DFT results

Task: estimate the DFT (r2SCAN) result for CaTiWO₆ (P3̄1c).
Answer: Ca-site V_zz -0.60 ×10²¹ V/m², quadrupole asymmetry parameter for calcium 0.00, absolute value of the nuclear quadrupole coupling constant of calcium 0.593 MHz, maximum calcium nuclear quadrupole resonance (NQR) frequency 0.127 MHz, Ti-site V_zz 0.142 ×10²¹ V/m² and quadrupole asymmetry parameter for titanium 0.00

Q: What does DFT (r2SCAN) give for IrAuZn₂ (Cmmm)?
A: The ε_1 at 633 nm is -3.0 and the imaginary permittivity ε″ at 633 nm is 17.

Q: What does HSE06 + SOC give for hole carriers in AuS (C2/m)?
A: The highest power factor normalised by the relaxation time at 300 K is 9.6 ×10¹⁰ W/(m K² s), the highest power factor normalised by the relaxation time at 600 K is 30 ×10¹⁰ W/(m K² s) and the highest power factor normalised by the relaxation time at 900 K is 60 ×10¹⁰ W/(m K² s).

Q: What does r2SCAN+rVV10 give for HoTeI (Pmmn) (remark: 4f levels left out)?
A: The ΔE_hull is 4 meV per atom, the mass per unit volume is 6.22 g/cm^3 and the ΔE_f with SOC is -1.615 eV atom⁻¹.

Task: estimate the r2SCAN+U result for Ba₂MnF₆ (P3̄m1) (remark: the magnetic order is undecided).
Answer: largest atomic magnetic moment 4.24 μ_B, magnetization 0.00 T and E(lowest non-FM order) − E(FM) 0.0 meV per magnetic atom

Q: What does DFT (r2SCAN) give for the dilute limit of Cu doping in Ca₂Zn₁₅Ga₂ (R3̄m) (remark: it replaces Zn)?
A: The dissolution enthalpy under solute-saturated conditions is -0.14 eV and the misfit volume ΔV is -3.7 Å³ per solute atom.

Q: What does DFT (r2SCAN) give for Nb (Fddd) (+1.5% (010) biaxial strain, out-of-plane dimension fixed)?
A: The lowest ω_opt(Γ) (< 0 if imaginary) is 33.65 cm-1.

Q: What does DD-RSH-CAM give for a selenium interstitial in Mg₂OSe (Pmmn) (remark: further charges may be stable)?
A: The transition level (2+/0) above E_v is 0.57 eV, the transition level (2+/0) below E_c is 3.71 eV, the transition level (0/2−) above E_v is 3.05 eV and the transition level (0/2−) below E_c is 1.22 eV.

Task: estimate the HSE06 + SOC result for electrons as charge carriers in Ag₂HgSiSe₂S₂ (C2).
Answer: highest power factor normalised by the relaxation time at 300 K 1.7 ×10¹⁰ W/(m K² s), highest power factor normalised by the relaxation time at 600 K 6.4 ×10¹⁰ W/(m K² s) and highest power factor normalised by the relaxation time at 900 K 16 ×10¹⁰ W/(m K² s)

Q: What does DFT (r2SCAN) give for K(IF5)2(HF2) (I4/mcm) (remark: has imaginary modes)?
A: The wavenumber of the most imaginary phonon mode is -65 cm-1, the highest lattice vibrational frequency is 1465 cm-1 and the highest zone-centre LO frequency is 1414 cm-1.

Task: estimate the r2SCAN+rVV10 result for Rb₂CeBr₄Cl₂ (C2/m).
Answer: 4p orbital population per Rb atom (occupied states) 6.0, centre of gravity of the occupied Rb 4p states with respect to the top of the valence band -9.11 eV, 5d orbital population per Ce atom (occupied states) 2.1, 4f orbital population per Ce atom (occupied states) 1.0, centre of gravity of the occupied Ce 4f states with respect to the top of the valence band -0.78 eV and 4p orbital population per Br atom (occupied states) 5.4

Q: What does r2SCAN+rVV10 give for AgCuIn₂Te₄ (I4̄)?
A: The average QTAIM charge of Ag is 0.12 e, the average QTAIM charge of Cu is 0.23 e, the average QTAIM charge of In is 0.81 e and the average QTAIM charge of Te is -0.49 e.

Q: What does rev-vdW-DF2 give for SnO (Pmn2₁)?
A: The average volume per atom is 19.0 Å3/atom.
As measured, SnO (P4/nmm) has a volume of 17.46 Å³/atom (diffraction).

Q: What does DFT (r2SCAN) give for BaTi₁₂S₁₆ (Cm)?
A: The Ba-site V_zz is 12.4 ×10²¹ V/m², the quadrupole asymmetry parameter for barium is 0.01, the absolute value of the nuclear quadrupole coupling constant of barium is 70.6 MHz and the maximum barium nuclear quadrupole resonance (NQR) frequency is 35.3 MHz.

Q: What does r2SCAN+rVV10 give for CsRbGeI₄ (I4mm)?
A: The energy spacing of the two uppermost valence bands is 1.11 eV.

Q: What does r2SCAN+rVV10 give for TlFeUSe₃ (Cmcm)?
A: The magnetization is 0.074 T and the spin polarization at the Fermi level is -100 %.